Simulation summary

ZrFe6Ge6(10-10) surface in P6/mmm (terminated by 2 Ge over 4 Fe) was studied in r2SCAN, where its work function equals 4.59 eV.
Within r²SCAN+U, dimanganese trioxide in R-3 is found to have a modulus of rigidity (G) of 67.6 GPa, an elastic modulus (E) of 182 GPa, a ν of 0.34, a crystallographic density D_x of 5.23 g/cm^3, a bulk modulus (K) of 194 GPa and a universal elastic anisotropy (A_U) of 0.65. As measured, Mn2O3 (phase not stated) has a density of 4.8 g/cm³ and a bulk modulus of 169.1 GPa.
Zn3MoN4 in I-42m was studied in PBEsol, where its lowest optical phonon frequency at Γ (imaginary shown as negative) equals 141.7 cm-1, its ε_∞ (isotropic average) equals 8.051 and its directionally averaged long-wavelength refractive index equals 2.837.
F_i in scrutinyite-type stannic oxide was studied in r²SCAN, against HSE06's band edges, where its donor CTL below the CB minimum equals 0.94 eV, its acceptor ionisation energy (E_A − E_V) equals 2.20 eV and its deepest defect level measured from the nearest band edge equals 1.09 eV.
Within r²SCAN+rVV10, P63/mmc Ti2AlN(0001) on C2/c ZnSiO3(100) is found to have a shortest interatomic distance across the interface of 2.13 Å.
The 121Sb Mössbauer spectrum of Pd7GeSb2 in I4/mmm was studied in r2SCAN, where its isomer shift (IS) at the Sb site relative to InSb equals 1.41 mm/s, its Mössbauer quadrupole coupling of antimony equals 4.60 mm/s, its EFG V_zz (Sb) equals -10.5 ×10²¹ V/m² and its Sb-site field-gradient asymmetry parameter equals 0.00.
Within r2SCAN, CaZnPF in P4/nmm is found to have a volume of 16.4 Å^3/atom.
Within r²SCAN+rVV10, NaPb2IO6 in P21/c is found to have a crystallographic density D_x of 7.98 g/cm^3, a formation energy ΔE_cp relative to the most competing phases of -55 meV per atom and an E_coh of 3.72 eV/atom.
Within r²SCAN with HSE06 band edges, N_S in Mg2ZnS3 in Cc (site 4a at 0.38 0.24 0.62) (remark: further charges may be stable) is found to have a (+3/+2) triple donor level above the valence band of 0.28 eV, a (+3/+2) triple donor level below the conduction band of 3.81 eV, a (+2/0) transition level above the valence band of 0.32 eV, a (+2/0) transition level below the conduction band of 3.78 eV, a (0/-1) acceptor level above the valence band of 1.05 eV and a (0/-1) acceptor level below the conduction band of 3.04 eV.
LaTiAsO2 in Cmcm (at 300 K) was studied in r2SCAN, where its upper cut-off frequency enclosing 50% of the integrated spectral thermal conductivity κ(ω) for 100 nm grains equals 99 cm-1 and its upper cut-off frequency enclosing 90% of the integrated spectral thermal conductivity κ(ω) for 100 nm grains equals 220 cm-1.
The H_i-F_O associate in cubic yttrium(III) oxide in Ia-3 was studied in HSE06, where its magnetic moment (q = +2) equals 0 μ_B, its magnetic moment (q = 0) equals 0 μ_B, its magnetic moment (q = -1) equals 1 μ_B and its magnetic moment (q = -2) equals 0 μ_B.
Sc5Co4In in P4/mmm was studied in r2SCAN, where its wavelength of the dip in reflectivity equals 620 nm and its reflectance at the dip minimum equals 44 %.
IrGe in Pnma was studied in PBEsol+SOC, where its plasma energy ħω_p equals 4.5 eV, its r.m.s. band velocity at the Fermi level equals 0.45 ×10⁶ m/s, its total DOS at the Fermi level (both spins) equals 0.58 per eV per atom, its dimensionless electron–phonon coupling (EPC) strength λ equals 0.80, its electron–phonon transport coupling constant λ_tr equals 0.81 and its phonon energy at which the cumulative transport electron-phonon coupling reaches half its total equals 7.7 meV. When it is measured, the electron–phonon coupling constant is 0.78 (polycrystal, by McMillan's formula, McMillan formula from measured Tc and calorimetric Debye temperature).
Within evGW0 from r²SCAN, Rb4CuCdSnSb in Pmma is found to have an evGW0 direct band gap of 1.09 eV.
Fe2CoPt in P4/mmm was studied in r2SCAN, where its Bader volume averaged over Fe sites equals 10.5 Å^3, its Bader volume averaged over Co sites equals 12.0 Å^3 and its Bader volume averaged over Pt sites equals 17.8 Å^3.
SnRuSbO6 in P42nm (at 600 K) was studied in r2SCAN, where its frequency at 50% cumulative lattice thermal conductivity equals 93 cm-1 and its frequency at 90% cumulative lattice thermal conductivity equals 212 cm-1.